Calculations on Li3Ni5FeO9 [C2/m] with r²SCAN+U, harmonic yield a r2SCAN+U vibrational entropy S_vib at 298 K of 308 J/(mol K), a lowest vibrational frequency among modes that double the unit cell (r2SCAN with Hubbard U, negative for an unstable mode) of 85 cm-1, an upper limit over lower limit of the lowest-frequency gap in the r2SCAN+U phonon spectrum (set to 1 without a gap) of 1, a highest Γ-point phonon frequency without LO-TO splitting (r2SCAN+U) of 576 cm-1, a wavenumber of the largest imaginary mode at the r²SCAN+U level (written as negative, 0 if absent) of 0 cm-1 and a lowest optical phonon frequency at Γ from r2SCAN+U (negative if imaginary) of 145 cm-1.

Calculations on Li2CoAlO4 [C2/m] with r²SCAN+U, harmonic yield a r2SCAN+U vibrational entropy S_vib at 298 K of 96.0 J/(mol K), a lowest vibrational frequency among modes that double the unit cell (r2SCAN with Hubbard U, negative for an unstable mode) of 96 cm-1, an upper limit over lower limit of the lowest-frequency gap in the r2SCAN+U phonon spectrum (set to 1 without a gap) of 1, a highest Γ-point phonon frequency without LO-TO splitting (r2SCAN+U) of 667 cm-1, a wavenumber of the largest imaginary mode at the r²SCAN+U level (written as negative, 0 if absent) of 0 cm-1 and a lowest optical phonon frequency at Γ from r2SCAN+U (negative if imaginary) of 249 cm-1.

With harmonic phonons (r²SCAN+U, with PBEsol+U's Born charges), we obtain for Sr2Fe2F10·H2O [Cmce, orthorhombic] a r2SCAN+U vibrational entropy S_vib at 298 K of 384 J/(mol K), a lowest vibrational frequency among modes that double the unit cell (r2SCAN with Hubbard U, negative for an unstable mode) of 39 cm-1, an upper limit over lower limit of the lowest-frequency gap in the r2SCAN+U phonon spectrum (set to 1 without a gap) of 1.12, a highest Γ-point phonon frequency without LO-TO splitting (r2SCAN+U) of 3360 cm-1, a wavenumber of the largest imaginary mode at the r²SCAN+U level (written as negative, 0 if absent) of 0 cm-1 and a lowest optical phonon frequency at Γ from r2SCAN+U (negative if imaginary) of 60 cm-1.

Calculations on hexagonal CuFeO2 with harmonic phonons (r²SCAN+U, with PBE+U's Born charges) yield a r2SCAN+U vibrational entropy S_vib at 298 K of 87.2 J/(mol K), a lowest vibrational frequency among modes that double the unit cell (r2SCAN with Hubbard U, negative for an unstable mode) of 31 cm-1, an upper limit over lower limit of the lowest-frequency gap in the r2SCAN+U phonon spectrum (set to 1 without a gap) of 1.14, a highest Γ-point phonon frequency without LO-TO splitting (r2SCAN+U) of 728 cm-1, a wavenumber of the largest imaginary mode at the r²SCAN+U level (written as negative, 0 if absent) of 0 cm-1 and a lowest optical phonon frequency at Γ from r2SCAN+U (negative if imaginary) of 51 cm-1. In experiments on CuFeO2 (delafossite 3R rhombohedral, R-3m), the highest zone-centre phonon is 692 cm⁻¹ (single crystal, 300 K, polarized micro-Raman). In experiments on CuFeO2 (hexagonal), the standard entropy is 88.9 J/(mol K) (298 K).

With harmonic phonons (r²SCAN+U, with PBEsol+U's Born charges), we obtain for Co2V2O7 [P2_1/c, monoclinic] a r2SCAN+U vibrational entropy S_vib at 298 K of 202 J/(mol K), a lowest vibrational frequency among modes that double the unit cell (r2SCAN with Hubbard U, negative for an unstable mode) of 56 cm-1, an upper limit over lower limit of the lowest-frequency gap in the r2SCAN+U phonon spectrum (set to 1 without a gap) of 1.23, a highest Γ-point phonon frequency without LO-TO splitting (r2SCAN+U) of 956 cm-1, a wavenumber of the largest imaginary mode at the r²SCAN+U level (written as negative, 0 if absent) of 0 cm-1 and a lowest optical phonon frequency at Γ from r2SCAN+U (negative if imaginary) of 102 cm-1.

Calculations on hexagonal FeInO3 with harmonic phonons (r²SCAN+U, with PBE+U's Born charges) yield a r2SCAN+U vibrational entropy S_vib at 298 K of 95.0 J/(mol K), a lowest vibrational frequency among modes that double the unit cell (r2SCAN with Hubbard U, negative for an unstable mode) of 49 cm-1, an upper limit over lower limit of the lowest-frequency gap in the r2SCAN+U phonon spectrum (set to 1 without a gap) of 1, a highest Γ-point phonon frequency without LO-TO splitting (r2SCAN+U) of 654 cm-1, a wavenumber of the largest imaginary mode at the r²SCAN+U level (written as negative, 0 if absent) of 0 cm-1 and a lowest optical phonon frequency at Γ from r2SCAN+U (negative if imaginary) of 79 cm-1.

With harmonic phonons (r²SCAN+U, with PBE+U's Born charges), we obtain for layered LiCrO2 a r2SCAN+U vibrational entropy S_vib at 298 K of 56.4 J/(mol K), an upper limit over lower limit of the lowest-frequency gap in the r2SCAN+U phonon spectrum (set to 1 without a gap) of 1, a wavenumber of the largest imaginary mode at the r²SCAN+U level (written as negative, 0 if absent) of 0 cm-1, a mean phonon wavenumber at the r²SCAN+U level of 401 cm-1, a maximum phonon frequency ω_max calculated with r²SCAN+U of 698 cm-1 and a zero-point energy (r2SCAN+U) of 74.6 meV per atom.